We ran r2SCAN on I4Mo3S (space group C2/m, monoclinic) and found that its V/N is 35.2 Å^3/atom.

When KIO3 (space group Pc) is calculated with r2SCAN, the net spin moment is 0.00 μB per atom.

When ScInN2 (space group R-3m) is calculated with PBEsol+SOC, the calculated minimum direct band gap is 1.444 eV.

We ran r2SCAN on Al2LuPt2 (space group I4/mmm, tetragonal) and found that its formation energy per atom is -1.17 eV/atom.

When cubic BAs (space group F-43m) is calculated with GW (G0W0@PBE), the calculated band-gap energy is 1.78 eV. Measurements on it find a band gap of 1.82 eV (cubic (zinc blende), single crystal, 300 K, UV-visible absorption).

We ran r2SCAN on GaOsSc2 (space group P4/mmm, tetragonal) and found that its formation energy per atom is -0.64 eV/atom.

When Fe2O5Sr2 (space group I4/mmm, tetragonal) is calculated with r2SCAN, the maximum local magnetic moment is 3.43 μ_B, the Js is 0.00 T and the min(E_non-FM) − EFM is -302 meV per magnetic atom. In the lab, Fe2O5Sr2 (Pnma) shows an ordered moment of 4.5 μB (for Fe, 77 K).

We ran r2SCAN on BBeW (space group Pnma, orthorhombic) and found that its V/N is 9.5 Å^3/atom.